Within r2SCAN, Ga₃Zr (I4/mmm) is found to have a volume per atom of 17 Å³/atom. Experimentally, it has a volume of 17.21 Å³/atom (diffraction).